First-principles data

When ZnInAlS4 (I-4) is calculated with r2SCAN meta-GGA, the r2SCAN band gap without spin-orbit coupling is 2.58 eV.
We ran r²SCAN+rVV10 on CsK4Br5 (Immm, No. 71) and found that its m*_DOS (electrons) is 0.39 m₀, its effective density of states in the conduction band at 300 K is 6e+18 cm⁻³, its ΔE to next CB is 0.92 eV, its effective mass of a hole (m*h) is 2.2 m₀, its hole density-of-states effective mass is 8.1 m₀ and its valence-band effective DOS at 300 K is 5.8e+20 cm⁻³.
We ran r2SCAN meta-GGA on AgRhSnS4 (Imma, No. 74) (at 600 K) and found that its κL along a in a single 100 nm grain is 1.6 W/m·K, its grain-interior phonon thermal conductivity parallel to b at 100 nm grain size is 1.6 W/m·K and its intragrain lattice thermal conductivity along c for a grain size of 100 nm is 1.4 W/m·K.
We ran r2SCAN meta-GGA on AgCrSnSe2S2 (Imm2) and found that its electron effective mass m* is 0.30 m₀.
We ran HSE06 hybrid DFT on a MnP-type PdSi(110) slab (8.7 Å film) and found that its E_vac − EF is 4.61 eV.
When PtCrGeO6 (P42nm, No. 102) is calculated with r2SCAN meta-GGA, the abs(CQ) for Ge is 12.0 MHz and the max. NQR freq. (Ge) is 1.85 MHz.
When Cs2CuCdBr5 (Cmc21, No. 36) is calculated with r²SCAN+rVV10, the Cs 5p electron count per atom (filled states) is 6.0, the Cs 5p-band center vs. VBM (occupied states) is -8.43 eV, the Cu 3d electron count per atom (filled states) is 9.9, the Cu 3d-band center vs. VBM (occupied states) is -0.64 eV, the Cd 4d electron count per atom (filled states) is 10 and the Cd 4d-band center vs. VBM (occupied states) is -9.01 eV.
We ran r2SCAN meta-GGA on Co2NiGa (P4/mmm) (spins parallel) and found that its DOS near EF (about ±0.4 eV) is 0.759 states/eV per atom, its spin polarization near the Fermi level is -56.75 % and its largest single-site spin moment (m_max) is 1.721 μB.
When Na2CuP2O7 (C2/c, No. 15) is calculated with r2SCAN meta-GGA, the lattice vibrational free energy at 50 K is 85 meV atom⁻¹, the lattice vibrational free energy at 100 K is 83 meV atom⁻¹, the lattice vibrational free energy at 200 K is 74 meV atom⁻¹, the lattice vibrational free energy at 298 K is 59 meV atom⁻¹, the lattice vibrational free energy at 600 K is -21 meV atom⁻¹ and the lattice vibrational free energy at 1000 K is -180 meV atom⁻¹.
When Ca2Mn2Ge2N (C2/m, No. 12) is calculated with r2SCAN meta-GGA, the magnetic moment per atom is 0.00 μ_B/atom.
When Zn3In2F8 (C2/m) is calculated with a hybrid's calculation of manganese's light (HSE06 ΔSCF on r²SCAN+U's structure, scaled to measurement), the Eem(Mn²⁺) is 2.03 eV.
We ran r²SCAN+SOC on electron transport in orthorhombic CaBi2Ta2O9 and found that its (S²σ/τ)_max at T = 300 K is 6.6 ×10¹⁰ W/(m K² s), its (S²σ/τ)_max at T = 600 K is 20 ×10¹⁰ W/(m K² s) and its (S²σ/τ)_max at T = 900 K is 33 ×10¹⁰ W/(m K² s).
When MnSc2VO6 (P1, No. 1) is calculated with r²SCAN+U and HSE06 (remark: signs depend on the cell's orientation), the e31 is 0.85 C/m², the e32 is 0.78 C/m², the e33 is 1.19 C/m², the e34 is 0.12 C/m², the e35 is 0.36 C/m² and the e36 is -0.23 C/m².
When Li2AgSn2 (I41/amd, No. 141) is calculated with r2SCAN meta-GGA, the λ at the reflectance dip is 550 nm and the reflectivity at the dip wavelength is 33 %.
When HfO2 (100) (P42/nmc) with a CuGaS2 (110) (I-42d) overlayer is calculated with r²SCAN+rVV10 with HSE06 band edges, the valence band offset ΔEv (positive if lower in HfO2) is 3.48 eV and the conduction band offset ΔEc (positive if lower in HfO2) is -0.64 eV.
When C10H10Br2Cu2N2 (P-1, No. 2) is calculated with r²SCAN+rVV10, the energy separation ΔE to the next valence band is 0.05 eV.